{"compound": "layered LiCrO2", "space_group": "R-3m", "method": "r2SCAN+U", "density ρ [g/cm³]": 4.33, "E_compound − E_competing phases [meV atom⁻¹]": -139}
{"compound": "MgMn2Ir4Zn", "space_group": "P4/mmm", "method": "r²SCAN", "cell volume per atom [Å³/atom]": 13.8}
{"compound": "KAlF4", "space_group": "I-4m2", "method": "PBEsol", "cell volume per atom [Å³/atom]": 15.4, "observed": "KAlF4 (P4/mbm): volume = 13.05 Å³/atom (diffraction)"}
{"compound": "BaZn intermetallic", "space_group": "#221", "method": "PBEsol", "cell volume per atom [Å³/atom]": 31.6}